First-principles data

With a Pourbaix diagram (r2SCAN, with tabulated energies of ions and oxides), we obtain for Ba2InTaO6 (space group Fm-3m) (pH: 7) a Pourbaix decomposition energy at pH 7 and 1.23 V of 0.18 eV per atom, an atomic fraction lost to dissolution or gas evolution at pH 7 and 1.23 V (excluding O and H) of 50 % and a volume of O-bearing solid corrosion products normalized to the volume of material consumed (pH 7, 1.23 V) of 0.5.
With PET-OMAD-S (machine-learned potential), we obtain for BeGeSb2 (space group I-42d) a bulk modulus K of 54 GPa.
Calculations on Zn2Ni3O8 (space group C2/m) with r2SCAN+U yield a volumetric mass density of 5.73 g/cc and a decomposition energy (negative if stable) of 81 meV atom⁻¹.
With r2SCAN with HSE06 band edges, we obtain for a V_{S} center in BeCd3S4 (space group I-42m) a transition level ε(+2/0) measured from the VBM of 1.18 eV and a transition level ε(+2/0) measured down from the CBM of 1.53 eV.
With r2SCAN+rVV10, we obtain for SeSnTe (space group Pmn2_1) a ρλ product along the least favorable axis of 242 ×10⁻¹⁶ Ω m².
Calculations on barium hexafluoroarsenate (Ba(AsF6)2) (space group P1) with r2SCAN+rVV10 yield a formation energy relative to the convex hull of 0.0 meV atom⁻¹, an energy of cohesion of 4.04 eV per atom and a volumetric mass density of 4.05 g/cc.
With r2SCAN+rVV10, we obtain for BaY2Se3 (space group P-3m1) (remark: metallic, and in good metals electrons carry most of the heat) a B/G of 1.89, a vl of 4.52 km s⁻¹, a vt of 2.52 km s⁻¹, an average sound velocity of 2.80 km s⁻¹, a Debye temperature of 278 K and a minimum phonon thermal conductivity of 0.59 W/m-K.
Calculations on B4Fe4Nd (space group P4_2/n) with r2SCAN yield a rigidity modulus of 112 GPa, a Young modulus of 272 GPa, a ν of 0.21, a volumetric mass density of 6.98 g/cc, a bulk modulus of elasticity of 158 GPa and an AU of 0.25.
With r2SCAN with HSE06 band edges, we obtain for an Al_{Zn} center in Ag2F8Zn3 (space group C2/m) (Wyck. 2a, frac. coords. 0 0 0) a transition level ε(+1/0) measured from the VBM of 3.48 eV and a donor ionization energy (+1/0) of 0.12 eV.
With r2SCAN+D3(BJ), we obtain for InSe (space group I4/mmm) a calculated energy band gap of 0.0 eV. When InSe (hexagonal) is measured, the band gap is 1.32 eV (30 K).
Calculations on PbYbCuSe3 (space group Pnma) with r2SCAN yield a DOS(EF) of 0.69 per eV per atom.
Calculations on BiBr4La3O4 (space group Pmm2) with r2SCAN+rVV10 yield a formation energy relative to the convex hull of 7 meV atom⁻¹, an energy of cohesion of 5.54 eV per atom, a volumetric mass density of 6.60 g/cc and a ΔEf with SOC of -2.784 eV per atom.
With r2SCAN, we obtain for an AlCo4Fe2Zn(111) slab (space group P4/mmm) a γ_surf of 2.5 J/m^2.
With r2SCAN, we obtain for AgAl (space group P2_1/m) a DOS(EF) of 0.22 per eV per atom.
Calculations on Ag2BeSe4Sn (space group I-4) with r2SCAN and r2SCAN+rVV10 yield a largest linear electro-optic coefficient of 7.98 pm/V, a maximum n³r of 190 pm/V and a maximum n³r/ε with ε along the applied field of 17.4 pm/V.
With r2SCAN with HSE06 band edges, we obtain for a Ti_{Sr} center in strontium titanate (SrTiO3) (space group Imma) (remark: further charges may be stable; By its imaginary polar vibration the perfect crystal would distort at 0 K, and these numbers are for the undistorted form) a transition level ε(+2/+1) measured from the VBM of 2.59 eV.
With r2SCAN, we obtain for TaNbO5 (space group Cc) (at 300 K) a phonon frequency below which 50% of the heat is carried of 60 1/cm and a phonon frequency below which 90% of the heat is carried of 218 1/cm.
With r2SCAN, we obtain for B2CaIr3 (space group P6/mmm) a ρλ product along the least favorable axis of 21.9 ×10⁻¹⁶ Ω m².
Calculations on BiCu3Se4 (space group I-42m) with r2SCAN yield an electrical resistivity at 300 K of 67 μΩ-cm.
With r2SCAN, we obtain for CoTe3 (space group R-3) a rigidity modulus of 31 GPa and a Young modulus of 79 GPa.
Calculations on crystalline HfMoN2/HfO2, with 7 interfacial O atoms per nm² with r2SCAN with HSE06 band edges (remark: a learned potential made the glass; doubtful) yield a p-SBH of 2.783 eV.
Calculations on Ba3As3P3N8O6 (space group P1) with MGGAC yield a reciprocal of the direction-averaged inverse hole effective mass of 1.749 mₑ.
Calculations on CoSbSc (space group P6_3mc) with r2SCAN yield an enthalpy of formation of -0.6 eV per atom.
Calculations on AuLaO3 (space group C2/m) with HSE06 yield an enthalpy of formation of -1.9 eV per atom.
With M06-2X, we obtain for 2H-silver aluminate (-0.75% (11-20) biaxial strain) a calculated minimum direct band gap of 7.679 eV.
Calculations on Ge4Sr5 (space group Pnma) with r2SCAN yield a net magnetization of 0.066 T and a degree of spin polarisation at the Fermi energy of -10 %.
Calculations on Li4SbSe8Y3 (space group R-3m) with HSE06 yield a calculated energy gap including spin-orbit interaction of 2.09 eV.
With r2SCAN+rVV10, we obtain for Ba2Au5Bi3 (space group Ibam) a Ba 5d partial density of states at the Fermi level per eV per Ba atom of 0.31, an Au 5d partial density of states at the Fermi level per eV per Au atom of 0.076, a Bi 6s partial density of states at the Fermi level per eV per Bi atom of 0.031 and a Bi 6p partial density of states at the Fermi level per eV per Bi atom of 0.42.
With PBEsol, we obtain for Cu2Ga2STe3 (space group C2) (-1% biaxial strain in the (001) plane) a lowest q = 0 optical phonon frequency ν_opt (minus sign if imaginary) of 58.59 1/cm.
With r2SCAN+U, we obtain for α-cobalt sulfate a net spin moment of 0.0 Bohr magnetons per atom.
With r2SCAN, we obtain for Nb2Rh9V (space group P4/mmm) a free-carrier plasma frequency of 5.20 eV, a root mean square (RMS) electron velocity on the Fermi surface of 5.39 ×10⁵ m/s, a λ × ρ0 of 10.5 ×10⁻¹⁶ Ω m², a minimum plasma frequency of 4.82 eV, a highest plasma frequency ωp in any direction of 5.37 eV and a ρ × λ (best axis) of 9.73 ×10⁻¹⁶ Ω m².
Calculations on holes in HgCd3Te4 (space group P-43m) with r2SCAN+SOC (remark: The undoped crystal's own electrons and holes change the coefficient by 10 μV/K or more up to 10¹⁸ per cm³ at 600 K and up to 10¹⁹ at 900 K, and the second set's often at heavier doping and lower temperature too. Those values, of which some even have their sign reversed, hang on the gap, and on giving electrons and holes the same relaxation time. r2SCAN usually makes a gap too narrow. HSE06 gives these bands a gap of 0.82 eV) yield a peak thermoelectric power factor per relaxation time at 300 K of 5.3 ×10¹⁰ W/(m K² s), a peak thermoelectric power factor per relaxation time at 600 K of 15 ×10¹⁰ W/(m K² s) and a peak thermoelectric power factor per relaxation time at 900 K of 32 ×10¹⁰ W/(m K² s).